Simulation summary

EuAc3O4Se2 (P3m1, no. 156) by the Hubbard-I limit (on PBEsol, with multiplets scaled to measurement) → mean lanthanide oxidation state in the Hubbard-I limit 3, energy to transfer an electron from the filled bands into the 4f shell 2.1 eV